Formula	Symmetry	Method	Result	experiment
AlTiW	I4mm	PBEsol+DMFT	electronic heat capacity coefficient γ 8.934 mJ/(mol K²)	-
NOSc6Zn2	Fm-3m	r2SCAN	energy above hull 0.0 meV/atom; cohesive energy 4.80 eV/atom; states at Fermi level 0.38 per eV per atom; unenhanced Sommerfeld coefficient 9.0 mJ/(mol K²); density 4.29 g/cm³	-
Ru5Ta	Cmmm	PBEsol+DMFT	electronic heat capacity coefficient γ 16.764 mJ/(mol K²)	-
C54-Si2Ti	-	PBEsol+DMFT	electronic heat capacity coefficient γ 2.904 mJ/(mol K²)	Sommerfeld coefficient = 3.36 mJ/(mol K²) (from 1.6 to 22 K, from the heat capacity, on a single crystal)